Computed values

When Ba2YCu2InO7 (space group P4/mmm, no. 123) is calculated with r²SCAN, the energy above the ground-state hull is 56 meV/atom, the cohesive energy of the solid is 5.14 eV/atom and the mass density is 6.47 g cm⁻³.
When L12 Mn3Pt (space group Pm-3m) is calculated with LAK, the theoretical Eg is 0.0 eV. When it is measured, the band gap is 0 eV (cubic L1_2, metallic, no gap).
We ran HSE06 on TlBiVBr6 (space group P-31c) and found that its magnitude of the largest V magnetic moment within atomic spheres is 2.60 Bohr magnetons.
When LiY (space group C2/m, no. 12) is calculated with r²SCAN, the volume per atom is 27 A^3/atom.
We ran r²SCAN on MnPd3Au12 (space group P4/mmm, no. 123) and found that its mean Mn Bader volume is 11.0 Å3, its mean Pd Bader volume is 15.4 Å3 and its mean Au Bader volume is 17.7 Å3.
We ran r²SCAN on Ba6Au2Al (space group Immm, no. 71) and found that its saturation magnetic polarisation Js is 0.008 T and its spin polarization at the Fermi level is -8 %.
We ran r2SCAN+rVV10 and r2SCAN on CdSbP (space group C2, no. 5) and found that its stiffness coefficient c46 is 2.4 GPa.
When CuCd2GaTe4 (space group I-42m) is calculated with HSE06+D3, the ΔHf is -0.4 eV/atom.